Calculated properties

tetragonal MgZn2 (space group I41/amd, tetragonal) by DFT-r2SCAN → compression modulus 64 GPa [experimental value: MgZn2 (C14, P63/mmc): bulk modulus 59.4 GPa]
monoclinic Mn2Fe (space group Cm, monoclinic) by DFT-r2SCAN → compression modulus 95 GPa
orthorhombic Nb2Cu3 (space group Immm, orthorhombic) by DFT-PBEsol → compression modulus 180 GPa
SrSiO3 (space group Pm-3m) by AFQMC → compression modulus 226 GPa [experimental value: bulk modulus 211 GPa (diamond-anvil cell P-V data)]
Sr2MgAu3Ge4 (space group P-4m2) by DFT-r2SCAN → compression modulus 73 GPa
cubic MgCr4Se8 (space group F-43m, cubic) by DFT-r2SCAN → compression modulus 51 GPa
triclinic AlInGa2S4Se2 (space group P1, triclinic) by SevenNet-0+D3(BJ) (machine-learned potential) → compression modulus 34 GPa
trigonal BaCaCr2O8 (space group P-3m1, trigonal) by DFT-r2SCAN → compression modulus 55 GPa
cubic Ba4MgSb3O12 (space group Im-3m, cubic) by DFT-r2SCAN → compression modulus 136 GPa
Li2YScSe2S2 (space group R-3m) by DFT-r2SCAN → compression modulus 50 GPa
tetragonal ThN (thorium mononitride) (space group P4/nmm, tetragonal) by DFT-r2SCAN → compression modulus 40 GPa [experimental value: ThN (NaCl-type, Fm-3m): bulk modulus 175 GPa (synchrotron XRD)]
CsCl-type TiCo by HSE06+D3 → compression modulus 169 GPa [experimental value: bulk modulus 154 GPa]